DFT results

r2SCAN meta-GGA gives Ca3CoNi7Cu in Cm a maximum atomic magnetic moment μ_max of 1.78 μB, a saturation magnetization of 0.27 T, a spin polarization ratio at the Fermi energy (absolute value) of 46 % and an energy by which FM order is favored over the best competing order of 16 meV per magnetic atom.
r2SCAN+rVV10 predicts that Cs4Sn3I2Br10 in C2/m (gap: HSE06, wavelength: 1550, thickness: 500) has a theoretical EP at the smallest direct gap of 0.42 eV.
r2SCAN meta-GGA gives KCu4Te5 in Immm a magnetization M of 0.00 μB per atom.
DFT-LDA predicts that ordered Mg0.5Zn0.5Se in P3m1 has a theoretical VBM–CBM gap of 1.46 eV.
r2SCAN with independent particles and HSE06's gap, at 589 nm gives LiSr2TcO6 in I4/m a birefringence at 589 nm (if below the direct band gap) of 0.036 and an index of refraction at λ = 589 nm (if hν is below the direct bandgap) of 2.81.
DFT (PBEsol) gives ordered Cd0.75Hg0.25Te in P-43m (remark: doubtful: the gap is so narrow that the bands may be inverted) a directional harmonic mean hole mass ⟨1/mh*⟩⁻¹ of 0.063 m_e.
r2SCAN+U predicts that BaCo2O4 in Pmmn has a theoretical density of 6.14 g/cm3.
AFQMC on cohesion (with the RPA's size correction) gives BeCN2 in P2_1/c an E_coh (AFQMC) of 5.76 eV per atom and a correlation fraction of the cohesive energy (E_coh^corr/E_coh) of 36 %.
HSE06 hybrid DFT predicts that K3Cu3P2 in R-3m has a theoretical lowest direct bandgap of 2.07 eV, a theoretical density of 3.22 g/cm3 and a decomposition energy (negative if stable) of -69 meV/atom.
Experiment gives CuAu3 (Pm-3m) a volume of 15.76 Å³/atom (diffraction). DFT-LDA predicts that CuAu3 in Pm-3m has an average volume per atom of 15.5 Å³/atom.
HSE06@PBE gives Cd2ZnS3 in I-4m2 a theoretical VBM–CBM gap of 2.31 eV.
r2SCAN meta-GGA predicts that RbLiSiF6 in F-43m has a magnetization M of 0.00 μB per atom.
r2SCAN+rVV10 predicts that TlC2O2 in C2/m has an average volume per atom of 14.9 Å³/atom.
r2SCAN meta-GGA gives ScPO4 in F-43m an E_f of -3.01 eV per atom.
PET-OMat-S (machine-learned potential) gives W2NbCN2 in P3m1 a bulk modulus B of 340 GPa.
r2SCAN+D4, averaged at 300 K predicts that HfSeS in P3m1 has an average hole effective mass of 0.40 m_e.